Computed values

At the DFT (PBE) level, Sm5Ru2 in C2/c shows a bulk modulus B of 57 GPa.
In experiments on NaVO3 (Cc), the volume is 13.74 Å³/atom (diffraction). At the DFT (r2SCAN) level, alpha-NaVO$_3$ in #15 shows an average volume per atom of 13.8 A^3/atom.
At the r2SCAN+rVV10 level, Cu$_4$ZrS$_4$ in #121 shows a mass density of 4.83 g/cm^3 and an energy of cohesion of 4.56 eV per atom.
According to DFT (PBE), hexagonal NbB$_2$ has an average volume per atom of 9.2 A^3/atom.
At the SCAN level, KLiSe in #129 (on the lattice of KLiTe) shows a theoretical minimum vertical band gap of 2.440 eV.
At the DFT (r2SCAN) level, Eu$_2$FeP$_2$ in #72 shows a mass density of 6.18 g/cm^3, an E$_{compound}$ − E$_{competing}$ phases of 63 meV per atom, an energy of cohesion of 4.22 eV per atom and a DOS at the Fermi level of 0.20 per eV per atom.
According to r2SCAN, harmonic, Na$_3$PO$_4$ in #122 has a lowest zone-centre optical mode frequency calculated with r2SCAN (negative if imaginary) of 41 cm-1, an ω$_{max}$(Γ) (r2SCAN, no LO-TO splitting) of 1031 cm-1, a softest cell-doubling zone-boundary phonon in r2SCAN (imaginary frequencies given as negative) of 30 cm-1 and a highest frequency in the r²SCAN phonon dispersion of 1089 cm-1.
According to DFT (PBE), Mo$_9$P in #38 has a formation enthalpy of -0.09 eV per atom.
According to LAK, lithium niobite (LiNbO$_2$) (+0.75% biaxial strain in the (0001) plane) has a theoretical band gap E$_g$ of 1.87 eV.
According to PBEsol+D3, SiSSe in #1 has a theoretical band gap E$_g$ of 2.69 eV.
According to rev-vdW-DF2, an atomically thin sheet of Ge$_2$Sb$_2$S$_5$ in #164 (2 layers) has an energy of cleavage of 0.30 J/m2.
At the DFT (r2SCAN) level, ZnInGaSe$_4$ in #82 shows a mass density of 5.22 g/cm^3, an E$_{compound}$ − E$_{competing}$ phases of 3 meV per atom and an energy of cohesion of 3.16 eV per atom.